Calculated properties

According to r2SCAN, CaY2F8 (Fmm2, no. 42) (remark: elastically unstable) has a single-crystal elastic constant C44 of 11.6 GPa, a single-crystal elastic constant C55 of -12.0 GPa and a single-crystal elastic constant C66 of 36.7 GPa.
At the r2SCAN+rVV10 shifted to the HSE06 gap level, KPuGe2Br8 (P-1, no. 2) shows a direct absorption onset at α = 1 μm⁻¹ of 3.23 eV, a calculated onset–gap separation (E_onset − E_gap) of 0.28 eV, a direct absorption onset at α = 10 μm⁻¹ of 4.66 eV, a direct absorption coefficient at 589 nm of 0.00 per μm and a theoretical maximum power conversion efficiency of a 0.5 μm thick solar cell from direct absorption of 1.4 %.
According to r2SCAN, BaRh2SnP (I4mm, no. 107) has a bulk resistivity times mean free path along the axis where the product is largest of 34.8 ×10⁻¹⁶ Ω m².
At the r2SCAN+rVV10 level, a film of cubic TaC (100) on cubic TiC (100) shows an interfacial work of separation of 4.38 J/m2, a closest atomic contact across the interface of 2.16 Å and a work function difference (TaC minus TiC) of -0.890 eV.
At the r2SCAN+rVV10 level, Cs2LiInP2 (Ibam) shows a formation energy from the elements of -0.66 eV/atom.
According to r2SCAN, Sc2Ni2Pd (P4/mbm, no. 127) has a spectral reflectance R(λ) at 450 nm of 51 %, a spectral reflectance R(λ) at 550 nm of 59 %, a spectral reflectance R(λ) at 633 nm of 62 % and a spectral reflectance R(λ) at 650 nm of 62 %.
At the r2SCAN level, InGaP2 (001) contacted by ScPd2Ga shows an interfacial energy σ of 0.54 J/m2.
At the r2SCAN+U shifted to the HSE06 gap level, CaMgMnO4F (C2/c) shows a direct absorption onset at α = 1 μm⁻¹ of 3.59 eV, a calculated onset–gap separation (E_onset − E_gap) of 0.09 eV, a direct absorption onset at α = 10 μm⁻¹ of 3.83 eV, a direct absorption coefficient at 589 nm of 0.00 per μm and a theoretical maximum power conversion efficiency of a 0.5 μm thick solar cell from direct absorption of 0.9 %.
According to PBEsol, NaCaYF6 (P3, no. 143) (remark: doubtful) has a directional harmonic mean hole mass ⟨1/mh*⟩⁻¹ of 4.535 mₑ.
At the r2SCAN level, a vacancy of Ga next to interstitial H in InGaZnO4 (P2/m) (an ordered alloy) (remark: the host may rearrange around v_Ga–H_i(+1); the host may rearrange around v_Ga(0); v_Ga can rearrange into a lower defect) shows a binding energy for V_Ga⁰ + H_i⁺ ⇌ (V_Ga–H_i)⁺ (> 0 is attractive) of 1.63 eV.
At the rev-vdW-DF2 level, ScSe3 (Cmcm, no. 63) shows a formation energy from the elements of -1.06 eV/atom.
According to r2SCAN, Tl4PbCdO8 (R3m, no. 160) has a ⟨V_Bader⟩(Tl) of 18.9 Å³, a ⟨V_Bader⟩(Pb) of 14.9 Å³, a ⟨V_Bader⟩(Cd) of 19.8 Å³ and a ⟨V_Bader⟩(O) of 14.3 Å³.
At the r2SCAN+rVV10 level, Ba2HfTe4 (P21/m, no. 11) shows an E_hull of 81 meV per atom, a cohesive energy (E_coh) of 4.57 eV/atom, a volumetric mass density of 5.77 g/cm³ and a SOC-corrected formation energy of -1.544 eV/atom.
At the r2SCAN+U level, trirutile-type lithium hexafluoromolybdate(IV) (P42/mnm, no. 136) shows an E_hull of 0.0 meV per atom and a volumetric mass density of 3.74 g/cm³.
At the HSE06+D3(BJ) level, NbSnSSe3 (P3m1, no. 156) shows a formation energy from the elements of -0.68 eV/atom.
At the r2SCAN level, Ag2ZnSiSe4 (I-4) shows a binding energy Eb of the Frohlich hole polaron of 21 meV and a Fröhlich binding energy for electrons of 9 meV.
According to r2SCAN+rVV10, sulvanite-type Cu3NbTe4(311) surface (remark: may be polar) has a surface energy of 0.71 J/m2.
At the r2SCAN+rVV10 level, C16H15CdClN2O2S(010) surface (P-1, no. 2) (H termination above H (out of CH), C (out of CH), H, 3 H, H and 3 C) shows an isotropic surface stress f (tensile positive) of 0.0 N/m.
When unstrained C18H10Cl2O2S2 (P-1) is measured, the optical gap is 2.08 eV (295 K, optical spectroscopy). According to DD-PBE0, C18H10Cl2O2S2 (P-1) (+1.5% uniaxial strain along [100]) has a calculated lowest direct bandgap of 2.976 eV.
According to r2SCAN, rubidium hexafluorogermanate (Rb2GeF6) (P-3m1, no. 164) (300 K) has a lattice thermal conductivity (kL) of 1.2 W m-1 K-1, a lattice thermal conductivity without isotope scattering of 1.2 W m-1 K-1, a lattice thermal conductivity of a polycrystal with 100 nm grains of 1.1 W m-1 K-1, a lattice heat diffusivity of 0.52 mm²/s, an isochoric volumetric heat capacity of 2.25 MJ/(m³ K) and an anharmonic linewidth/frequency (heat-capacity-weighted, %) of 4.4.
At the HSE06 level, Ni2CuGa (P4/mmm, no. 123) (shear strain of +6.75% between the [110] and [001] directions) (remark: doubtful) shows an average band velocity magnitude at EF of 5.616 10⁵ m/s.
According to r2SCAN, Cu2Ag2Zn3 (C2/m, no. 12) has a lightness in the CIE L*a*b* color space of 87, a CIE a* of 6, a yellowness (b*) of 12 and a colour coordinate C* (CIELAB) of 14.
At the r2SCAN level, Ba2AgRuO6 (Pmmn, no. 59) shows a ⟨V_Bader⟩(Ag) of 14.1 Å³, a ⟨V_Bader⟩(Ba) of 22.4 Å³, a ⟨V_Bader⟩(Ru) of 9.1 Å³ and a ⟨V_Bader⟩(O) of 12.5 Å³.
According to r2SCAN, KNaNdTaO5 (P4/nmm, no. 129) has a V/N of 15.1 A^3/atom.
According to r2SCAN, V5IrPt4 (P4/mmm, no. 123) has an electronic density of states at the Fermi level N(EF) of 0.64 per eV per atom.
According to r2SCAN0, Cd2Sn3O8 (C2/m) (at 3 GPa) has a calculated lowest direct bandgap of 4.320 eV.
According to r2SCAN+rVV10, SrLa2YSe4 (P2/m) has an electronic density of states at the Fermi level N(EF) of 0.48 per eV per atom.
According to r2SCAN, TiRhZn (Cmcm, no. 63) has a shear elastic modulus of 65.7 GPa, an elastic modulus (E) of 174 GPa, a Poisson ratio of 0.33, a volumetric mass density of 8.06 g/cm³, an inverse volume compressibility of 166 GPa and an A^U of 0.31.
According to r2SCAN+rVV10, NH4PO2F2 (Pnma) has an electron effective mass along [100] of 0.53 mₑ, an electron effective mass along the c axis of 0.56 mₑ and an electron effective mass along the b axis of 0.57 mₑ.
According to r2SCAN+rVV10, Ba2MgPd2Al (Ibam, no. 72) has a calculated monolayer bandgap Eg of 0.00 eV.
At the r2SCAN+D3(BJ) level, Sc2HfIr9 (P4/mmm, no. 123) shows a DOS within ~0.4 eV of EF of 0.833 states/eV per atom.
At the SOGGA level, HfTi3C3Si (R3m, no. 160) (uniaxial [0001] strain of +1%, laterally clamped) shows a DOS within ~0.2 eV of EF of 0.309 states/eV per atom.